SnSTe, sheet, two layers, parallel, Te over Te / r2SCAN+rVV10 / DOS within ~0.2 eV of E_F 0.249 states/eV per atom / binding energy per unit area between the two layers 0.285 J/m^2
cubic KTaO3, at 5 GPa / DFT-LDA / volume per atom 12 Å³ per atom; vs measured: KTaO3 (Pm-3m) at ambient pressure: volume 12.69 Å³/atom (298 K, diffraction)
zinc-blende BP in F-43m, +3% biaxial strain in the (001) plane, other dimensions held / DFT (PBEsol) / mean distance to the closest neighbouring atom 1.997 angstrom / minimum first-shell coordination distance d_min of P 1.997 angstrom / longest P–X distance (X = first-shell neighbor) 1.997 angstrom
Ruddlesden-Popper K3Zn2F7 / r2SCAN meta-GGA / E_form -2.9 eV atom⁻¹
LuNiOsH6 in F-43m / a learned potential, on a structure that the potential relaxed and DFT didn't / mean atomic volume of the structure optimised with a machine-learned potential and not with DFT 8.21 Å³ per atom / energy of formation ΔE_f from a machine-learned interatomic potential at the geometry optimized with that potential rather than DFT -0.227 eV atom⁻¹ / MLIP energy above competing phases (MLIP-relaxed structure, no DFT relaxation) 86 meV/atom
B2 NiAl / DFT (PBEsol) / phonon-limited electrical resistivity at 300 K in the lowest-resistivity direction 5.55 micro-ohm cm / electrical resistivity anisotropy ratio (max/min) 1.00 / electron-phonon resistivity at 77 K in the Ziman approximation 0.79 micro-ohm cm / phonon-limited TCR at 300 K 0.37 % per K / electron momentum relaxation time at 300 K (Drude model) 16.9 fs / ħω_p (PBEsol) 7.23 eV
La2PI in P-3m1 / r2SCAN meta-GGA / net magnetization 0.0 μB/atom
Tl2O in P-3m1 / r2SCAN+rVV10 / theoretical density 10.32 g/cc / decomposition energy (negative if stable) -82 meV/atom / cohesive energy E_c 3.20 eV atom⁻¹; vs measured: Tl2O (R-3m): density 10.45 g/cm³, cohesive energy 2.69 eV per atom (heats of formation)
TaPt3 in Pmmn / r2SCAN+rVV10 / volume per atom 15 Å³ per atom; vs measured: volume 15.39 Å³/atom (diffraction)
Cs2CoO3 in Cmcm / r2SCAN+U / theoretical bandgap energy 0.9 eV
2H-WTe2 / rVV10 / elastic stiffness coefficient c33 50.92 GPa / elastic stiffness coefficient c44 17.19 GPa / Poisson's ratio ν_H in the Hill approximation 0.213
Cs4CoO3 in Imm2 / r2SCAN meta-GGA / highest magnetic moment on any atom 2.57 μ_B / saturation magnetisation μ_0M_s 0.00 T / E(lowest non-FM order) − E(FM) -51 meV per magnetic atom
LiTaN2 in Fd-3m / r2SCAN meta-GGA / bulk elastic modulus 176 GPa
ordered InTe0.5Se0.25S0.25 in Pm, nanosheet, number of layers: 1 / PBE+D3(BJ) / energy of cleavage 0.3 J/m^2
Pt2Si in I4/mmm, +1.5% biaxial strain in the (001) plane / r2SCAN meta-GGA / volume per atom 16 Å³ per atom; vs measured: unstrained Pt2Si (I4/mmm): volume 15.49 Å³/atom (diffraction)
GdIrSi in Pnma / DFT (PBE) / theoretical density 11.38 g/cc / decomposition energy (negative if stable) 2 meV/atom / cohesive energy E_c 6.20 eV atom⁻¹ / DOS at E_F 0.51 per eV per atom
B2O3 in I2_13, ISPIN = 1 / DFT (PBE) / E_form -2.4 eV atom⁻¹; vs measured: B2O3 (phase not stated): formation enthalpy -1273.5 kJ/mol (298.15 K)
Nb2InC in P6_3/mmc, constrained to the Nb2AlC lattice / rev-vdW-DF2 / theoretical bandgap energy 0.0 eV; vs measured: unstrained Nb2InC (P63/mmc): band gap 0 eV (a metal, no gap)
Nb2Se in P4/nmm / r2SCAN+D4 / volume per atom 19 Å³ per atom; vs measured: Nb2Se (C2/m): volume 18.51 Å³/atom (diffraction)
ordered Mg0.5Cd0.25Zn0.25O (11-20) in P3m1, d_slab = 6.6 Å / r2SCAN meta-GGA / surface energy per unit area 1.2 J/m^2
Ti5Sn3 in P6_3/mcm / PBEsol+DMFT at 600 K with a fixed double counting, paramagnetic / DMFT-calculated electronic gap of the paramagnet 0.0 eV / DMFT mass renormalization 1.3 / DMFT electronic specific heat coefficient per formula unit 22.6 mJ/(mol K²) / maximum DMFT instantaneous local moment √⟨m_z²⟩ 1.70 μ_B / maximum persistent local moment μ_loc (one Cartesian component, paramagnetic DMFT) 0.2 μ_B
FeCl3 in R-3 / PBE+U / theoretical density 2.37 g/cc; vs measured: FeCl3 (molysite, R-3): density 2.9 g/cm³ (measured specific gravity)
rock salt NaF in Fm-3m, biaxially strained by -0.5% in the (001) plane / PET-MAD-S 1.6+D3(BJ) (machine-learned potential) / volume per atom 12 Å³ per atom; vs measured: unstrained NaF (Fm-3m): volume 12.49 Å³/atom (341 K, diffraction)
NaPa3O8 in Cmmm / r2SCAN+rVV10 / net magnetization 0.0 μB/atom
ScInN2 in R-3m / vdW-DF2 / arithmetic mean of the Voigt and Reuss shear moduli 79.28 GPa / modulus of elasticity (Hill average) 201.2 GPa / elastic stiffness coefficient c11 301.5 GPa / elastic stiffness coefficient c12 80.12 GPa / elastic stiffness coefficient c13 62.27 GPa
Ba12Cr9Sb3O34 in R3 / r2SCAN+U / volume per atom 14 Å³ per atom
Mn3FeAsSe3 in Cm / r2SCAN meta-GGA / theoretical density 4.62 g/cc / decomposition energy (negative if stable) 135 meV/atom / cohesive energy E_c 3.70 eV atom⁻¹
CdMnO3 in I4/mcm / DFT (PBE) (remark: doubtful: the gap is so narrow that the bands may be inverted) / hole effective mass (harmonic mean over directions) 2.404 m₀
ThCo3B in R-3m / r2SCAN meta-GGA / net magnetization 0.0 μB/atom
B2 CoAl in Pm-3m / DFT-LDA / DOS within ~0.4 eV of E_F 0.413 states/eV per atom / Drude plasma energy ħω_p averaged over directions 4.185 eV / ρ_0λ averaged over transport directions 16.26 10⁻¹⁶ Ω m²
Cs3KHgSe3 in Cc / r2SCAN+rVV10 / theoretical density 4.54 g/cc / cohesive energy E_c 2.65 eV atom⁻¹
cubic BAs / DFT (PBEsol) / unit-cell edge length a 4.769 angstrom / theoretical density 5.252 g/cc / mean distance to the closest neighbouring atom 2.065 angstrom / minimum first-shell coordination distance d_min of As 2.065 angstrom / longest As–X distance (X = first-shell neighbor) 2.065 angstrom; vs measured: a = 4.778 Å (cubic), density 5.22 g/cm³